Cd₂MgS₃ (Cmc2₁) by a hybrid's calculation of manganese's light (HSE06 ΔSCF on r²SCAN+U's structure, scaled to measurement) -> energy of Mn²⁺'s emission 2.209 eV
PtIrLaSi₂(100) surface (P4/nmm), 6.3 Å film by N12-SX -> work function 3.84 eV
InScCdO₄ (Imma) by CAM-B3LYP -> computed band gap 6.53 eV
C₁₄H₈O₂ (P2₁/c), at 1 GPa by MS1 -> computed smallest direct gap 2.552 eV